Reported measurements

## Tl2SnSe3 (Pnma, 48 atoms per cell, diffraction)
Lab-measured results
unit cell volume: 1397 Å³

## La4CoMg (F-43m, 96 atoms per cell, X-ray diffraction)
Lab-measured results
unit cell volume: 2914 Å³

## Ba3SiO5 (I4/mcm, Z = 4, diffraction)
Lab-measured results
unit cell volume: 598.2 Å³

## Er2Pd2Pb (P4/mbm, Z = 2, diffraction)
Lab-measured results
unit cell volume: 215.2 Å³

## CaPtIn2 (Cmcm, 16 atoms per cell, single crystal, single-crystal X-ray diffraction)
Lab-measured results
unit cell volume: 358.5 Å³

## Bi2O3 (Pccn, 20 atoms per cell, 293 K, diffraction)
Lab-measured results
unit cell volume: 352.3 Å³

## CsClO4 (H0_5, F-43m, Z = 4, high-temperature cubic form, above 230 C)
Lab-measured results
unit cell volume: 512 Å³

## HoPt2 (Fd-3m, Z = 8, diffraction)
Lab-measured results
unit cell volume: 436.6 Å³